First-principles data

| Crystal | Symmetry | Case | experiment | Theory | Remark | Result |
|---|---|---|---|---|---|---|
| Nd₃GaO₆ | Cmc2₁, orthorhombic | - | - | r²SCAN | - | high-frequency dielectric constant 4.00; ionic dielectric constant ε_ion 10.2; RI 2.00; birefringence magnitude 0.031; reflectance R (hν < Eg) 0.111; optical polarizability 17.8 Å³ per formula unit |
| RbIrWO₆ | Imma, orthorhombic | - | - | r²SCAN | - | Néel transition temperature 99 K; mean-field transition temperature TMF 213 K; bandwidth of spin-wave excitations 104 meV; maximum magnon velocity 38 km s⁻¹ |
| pyrite-type iron(II) fluoride | - | - | FeF2 (P42/mnm): volume = 12.16 Å³/atom (diffraction) | r²SCAN | - | atomic volume 11.1 Å3/atom |
| amorphous In₂₆.₈Ga₁₃.₂O₆₀ | - | - | - | r2SCAN+rVV10 | a learned potential made the glass; this method failed its lab check; its conductivities tend to be low | thermal conductivity at 100 K from Allen-Feldman theory 0.433 W m-1 K-1; thermal conductivity at 150 K from Allen-Feldman theory 0.565 W m-1 K-1; thermal conductivity at 200 K from Allen-Feldman theory 0.654 W m-1 K-1; thermal conductivity at 250 K from Allen-Feldman theory 0.715 W m-1 K-1; thermal conductivity at 400 K from Allen-Feldman theory 0.808 W m-1 K-1; thermal conductivity at 500 K from Allen-Feldman theory 0.836 W m-1 K-1 |
| Cu₇Cd | Fm-3m, cubic | at 10 GPa | - | r²SCAN | - | atomic volume 11.8 Å3/atom |
| Ba2MnPd3Sb4 | P-4m2 | - | - | r2SCAN+rVV10 | - | maximum spin moment within an atomic sphere 4.13 μ_B |
| Sc₂WMo | P4mm, tetragonal | - | - | SCAN | - | D(E) averaged from about 0.2 eV below to about 0.2 eV above EF 0.695 states/eV per atom; Fermi velocity averaged over the Fermi surface 3.497 10⁵ m/s |
| ScOsO₄ | P2/c, monoclinic | - | - | HSE06 | - | computed Eg (direct) 2.45 eV |